rhombohedral Y2Co15Al2 (R-3m) | r2SCAN | energy above the ground-state hull: 44 meV atom⁻¹ | cohesive energy: 4.68 eV/atom | DOS(E_F): 0.67 per eV per atom | bare electronic specific heat coefficient γ: 30.0 mJ/(mol K²) | density: 7.58 g cm⁻³
rhombohedral Sr2FePdO6 (R-3) | r²SCAN+U | heat capacity at constant volume (50 K): 38 J/(mol K) | heat capacity at constant volume (100 K): 101 J/(mol K) | heat capacity at constant volume (200 K): 176 J/(mol K) | heat capacity at constant volume (298 K): 208 J/(mol K) | heat capacity at constant volume (600 K): 237 J/(mol K) | heat capacity at constant volume (1000 K): 245 J/(mol K)
SrCu4Si2 (I4/mcm) | r2SCAN | energy above the ground-state hull: 48 meV atom⁻¹ | cohesive energy: 4.05 eV/atom | DOS(E_F): 0.29 per eV per atom | bare electronic specific heat coefficient γ: 4.76 mJ/(mol K²) | density: 6.18 g cm⁻³
monoclinic SrNiHfS3 (P21/m) | r2SCAN | energy above the ground-state hull: 58 meV atom⁻¹ | cohesive energy: 5.30 eV/atom | DOS(E_F): 0.14 per eV per atom | bare electronic specific heat coefficient γ: 2.04 mJ/(mol K²) | density: 5.82 g cm⁻³ | E_form (SOC): -1.687 eV/atom
monoclinic Ti4Co3Pd (C2/m) | PBEsol+DMFT | γ_el: 34.920 mJ/(mol K²)
tetragonal Fe4Ni5 (I4/mmm) | r2SCAN | energy above the ground-state hull: 30 meV atom⁻¹ | cohesive energy: 4.74 eV/atom | DOS(E_F): 0.98 per eV per atom | bare electronic specific heat coefficient γ: 20.88 mJ/(mol K²) | density: 8.52 g cm⁻³
monoclinic CaLaY2Se4 (P2/m) | r²SCAN+rVV10 | energy above the ground-state hull: 22 meV atom⁻¹ | cohesive energy: 5.40 eV/atom | DOS(E_F): 0.43 per eV per atom | bare electronic specific heat coefficient γ: 8.08 mJ/(mol K²) | density: 5.55 g cm⁻³
cubic ZrC | r2SCAN | 300 K volume: 13.18 Å^3/atom | crystal density (300 K): 6.50 g cm⁻³ | bulk modulus K_0 in the static approximation: 230 GPa | bulk modulus (0 K): 226 GPa | bulk modulus (300 K): 224 GPa | heat capacity C_p at 300 K: 38.4 J/(mol K); vs lab value: volume = 12.98 Å³/atom (298 K, diffraction), density = 6.73 g/cm³ (cubic, 293 K), bulk modulus = 220 GPa (single crystal, 298 K), heat capacity = 9.13 cal/(mol K) (298.15 K)
orthorhombic YFe2AlC (Cmcm) | r2SCAN | energy above the ground-state hull: 97 meV atom⁻¹ | cohesive energy: 5.18 eV/atom | DOS(E_F): 0.34 per eV per atom | bare electronic specific heat coefficient γ: 4.05 mJ/(mol K²) | density: 5.54 g cm⁻³
orthorhombic BaCaRu2O6 (Pmn21) | PBEsol+DMFT | γ_el: 62.39 mJ/(mol K²)
BaAg2Ta2O7 (I4/mmm) | r2SCAN | vibrational entropy S_vib at T = 50 K: 47 J/(mol K) | vibrational entropy S_vib at T = 100 K: 114 J/(mol K) | vibrational entropy S_vib at T = 200 K: 233 J/(mol K) | vibrational entropy S_vib at T = 298 K: 325 J/(mol K) | vibrational entropy S_vib at T = 600 K: 512 J/(mol K) | vibrational entropy S_vib at T = 1000 K: 660 J/(mol K)
tetragonal Rh2PtInB (P4/mmm) | r2SCAN | energy above the ground-state hull: 28 meV atom⁻¹ | cohesive energy: 5.47 eV/atom | DOS(E_F): 0.11 per eV per atom | bare electronic specific heat coefficient γ: 1.25 mJ/(mol K²) | density: 12.29 g cm⁻³ | E_form (SOC): -0.428 eV/atom
Sc2MgGaN (P4/mmm) | r2SCAN | energy above the ground-state hull: 78 meV atom⁻¹ | cohesive energy: 4.56 eV/atom | DOS(E_F): 0.08 per eV per atom | bare electronic specific heat coefficient γ: 0.90 mJ/(mol K²) | density: 4.07 g cm⁻³
tetragonal FeIr3Al4 (I4/mmm) | r2SCAN | energy above the ground-state hull: 7 meV atom⁻¹ | cohesive energy: 5.91 eV/atom | DOS(E_F): 0.17 per eV per atom | bare electronic specific heat coefficient γ: 3.12 mJ/(mol K²) | density: 11.88 g cm⁻³ | E_form (SOC): -0.844 eV/atom
Ba2Al3Si (Pmm2) | r2SCAN | energy above the ground-state hull: 15 meV atom⁻¹ | cohesive energy: 3.62 eV/atom | DOS(E_F): 0.52 per eV per atom | bare electronic specific heat coefficient γ: 7.32 mJ/(mol K²) | density: 3.56 g cm⁻³
Zr12CuAl3 (P4/mmm) | r2SCAN | energy above the ground-state hull: 39 meV atom⁻¹ | cohesive energy: 5.40 eV/atom | DOS(E_F): 0.92 per eV per atom | bare electronic specific heat coefficient γ: 34.7 mJ/(mol K²) | density: 6.21 g cm⁻³
tetragonal PbTiO3 | r2SCAN | vibrational entropy S_vib at T = 50 K: 14.0 J/(mol K) | vibrational entropy S_vib at T = 100 K: 38.0 J/(mol K) | vibrational entropy S_vib at T = 200 K: 84.5 J/(mol K) | vibrational entropy S_vib at T = 298 K: 121.5 J/(mol K) | vibrational entropy S_vib at T = 600 K: 198.5 J/(mol K) | vibrational entropy S_vib at T = 1000 K: 259.5 J/(mol K); vs lab value: standard entropy = 111.9 J/(mol K) (macedonite, 298.15 K)
YNiGa5 (P4/mmm) | r2SCAN | energy above the ground-state hull: 23 meV atom⁻¹ | cohesive energy: 3.76 eV/atom | DOS(E_F): 0.37 per eV per atom | bare electronic specific heat coefficient γ: 6.02 mJ/(mol K²) | density: 6.85 g cm⁻³
Rb2BrCl4 (P21/m) | r²SCAN+rVV10 | energy above the ground-state hull: 73 meV atom⁻¹ | cohesive energy: 2.55 eV/atom | DOS(E_F): 0.07 per eV per atom | bare electronic specific heat coefficient γ: 1.12 mJ/(mol K²) | density: 3.03 g cm⁻³
orthorhombic NiPt (Pmmn) | r2SCAN | energy above the ground-state hull: 60 meV atom⁻¹ | cohesive energy: 5.24 eV/atom | DOS(E_F): 1.11 per eV per atom | bare electronic specific heat coefficient γ: 5.22 mJ/(mol K²) | density: 15.95 g cm⁻³ | E_form (SOC): -0.065 eV/atom; vs lab value: NiPt (P4/mmm): formation enthalpy = -19 kJ/mol (298 K, calorimetry); Pt0.5Ni0.5 (alloy, disordered fcc, Fm-3m): Sommerfeld coefficient = 12.81 mJ/(mol K²) (polycrystal, disordered, low-temperature specific heat)
cubic YCu4In (F-43m) | r2SCAN | min. optical phonon freq. at Γ (imag. as negative): 112.4 cm⁻¹ | mean coefficient of linear thermal expansion at T = 300 K: 14.42 ppm/°C | average Grüneisen parameter at 300 K: 1.937 | C_P(T = 300 K): 146.88 J/(mol K) | entropy S at T = 298.15 K: 214.86 J/(mol K)
rhombohedral CaMnF6 (R-3) | r²SCAN+U | vibrational entropy S_vib at T = 50 K: 20.8 J/(mol K) | vibrational entropy S_vib at T = 100 K: 58.4 J/(mol K) | vibrational entropy S_vib at T = 200 K: 131.2 J/(mol K) | vibrational entropy S_vib at T = 298 K: 190.4 J/(mol K) | vibrational entropy S_vib at T = 600 K: 313.6 J/(mol K) | vibrational entropy S_vib at T = 1000 K: 412.0 J/(mol K)
NiPu2HfS5 (Cmc21) | r2SCAN | energy above the ground-state hull: 10 meV atom⁻¹ | cohesive energy: 5.39 eV/atom | DOS(E_F): 0.09 per eV per atom | bare electronic specific heat coefficient γ: 1.89 mJ/(mol K²) | density: 8.41 g cm⁻³ | E_form (SOC): -1.775 eV/atom
orthorhombic MnCo6In5 (Cmmm) | r2SCAN | energy above the ground-state hull: 179 meV atom⁻¹ | cohesive energy: 3.50 eV/atom | DOS(E_F): 0.49 per eV per atom | bare electronic specific heat coefficient γ: 13.8 mJ/(mol K²) | density: 9.19 g cm⁻³
tetragonal Ti2PdAl (P4/mmm) | r2SCAN | energy above the ground-state hull: 6 meV atom⁻¹ | cohesive energy: 4.81 eV/atom | DOS(E_F): 0.57 per eV per atom | bare electronic specific heat coefficient γ: 5.40 mJ/(mol K²) | density: 6.04 g cm⁻³
orthorhombic V3WCN2 (Imm2), -2.4% (010) biaxial strain | PBEsol+DMFT | γ_el: 12.215 mJ/(mol K²)
Na4Mg(SCN)6 (P-31c) | r2SCAN | heat capacity at constant volume (50 K): 145 J/(mol K) | heat capacity at constant volume (100 K): 269 J/(mol K) | heat capacity at constant volume (200 K): 382 J/(mol K) | heat capacity at constant volume (298 K): 437 J/(mol K) | heat capacity at constant volume (600 K): 504 J/(mol K) | heat capacity at constant volume (1000 K): 536 J/(mol K)
orthorhombic ZrNb2Rh5 (Pbam) | r2SCAN | energy above the ground-state hull: 86 meV atom⁻¹ | cohesive energy: 6.27 eV/atom | DOS(E_F): 0.70 per eV per atom | bare electronic specific heat coefficient γ: 13.20 mJ/(mol K²) | density: 10.45 g cm⁻³
Ba2Pt3Zn (Pmm2) | r2SCAN | energy above the ground-state hull: 80 meV atom⁻¹ | cohesive energy: 4.53 eV/atom | DOS(E_F): 0.40 per eV per atom | bare electronic specific heat coefficient γ: 5.70 mJ/(mol K²) | density: 9.83 g cm⁻³ | E_form (SOC): -0.725 eV/atom
orthorhombic Sc6GaSi2 (Immm) | r2SCAN | energy above the ground-state hull: 36 meV atom⁻¹ | cohesive energy: 4.66 eV/atom | DOS(E_F): 0.59 per eV per atom | bare electronic specific heat coefficient γ: 12.51 mJ/(mol K²) | density: 3.56 g cm⁻³
La2Rh3PtSn4 (P-4m2) | r2SCAN | energy above the ground-state hull: 32 meV atom⁻¹ | cohesive energy: 5.13 eV/atom | DOS(E_F): 0.73 per eV per atom | bare electronic specific heat coefficient γ: 17.3 mJ/(mol K²) | density: 9.45 g cm⁻³ | E_form (SOC): -0.828 eV/atom
SrPt2O4 (P-1) | r2SCAN | energy above the ground-state hull: 0.0 meV atom⁻¹ | cohesive energy: 4.95 eV/atom | DOS(E_F): 0.20 per eV per atom | bare electronic specific heat coefficient γ: 3.22 mJ/(mol K²) | density: 9.65 g cm⁻³ | E_form (SOC): -1.460 eV/atom